Computed values

Task: estimate the Boltzmann equation in PET-MAD, on a structure that the potential relaxed and DFT didn't result for BaTe2O5 (P2_1/c, no. 14) (temperature: 300).
Answer: mean relative phonon linewidth at 300 K (BTE, machine-learning potential) 8.7 %

Task: estimate the r2SCAN result for ZrNbB4 (P6/mmm).
Answer: E_form -0.91 eV/atom

Task: estimate the PBEsol result for wurtzite ZnS (P63mc) (-0.8% biaxial strain in the (0001) plane).
Answer: volume 19.0 Å³ per atom
In experiments on unstrained ZnS (P63mc), the volume is 19.81 Å³/atom (diffraction).

Task: estimate the r2SCAN+D3(BJ) result for TeI2 (P42/mnm) (at 1 GPa).
Answer: volume 44.8 Å³ per atom

Q: What does PBE give for TaW2 (I4/mmm)?
A: The mean density of states in a window of roughly ±0.2 eV centred on E_F is 0.377 states/eV per atom and the mean Fermi velocity ⟨v_F⟩ is 8.279 10⁵ m/s.

Q: What does PBEsol give for TiNbC2 (P-3m1, no. 164)?
A: The mass density is 6.177 g/cm^3, the average nearest-neighbor distance ⟨d_NN⟩ is 2.222 Å, the lattice parameter a is 3.075 Å, the length of lattice vector c is 5.410 Å and the mean distance between the titanium site and the 6 closest atoms is 2.213 Å.

Task: estimate the WC result for antifluorite dirubidium selenide (Fm-3m, no. 225) (-2.25% biaxial strain in the (001) plane).
Answer: elastic strain energy 3.938 meV per atom and direction-averaged in-plane stress σ_ip (positive for tension) -0.679 GPa

Task: estimate the HSE03 result for La2Mn2O3Se2 (I4/mmm, no. 139) (-3% uniaxial strain along [100]) (remark: doubtful: the step to a band edge, which was taken from another method's bands, may not hold here).
Answer: calculated band gap 2.22 eV
Experimentally, unstrained La2Mn2O3Se2 (I4/mmm) has an optical gap of 1.38 eV (powder, absorption onset).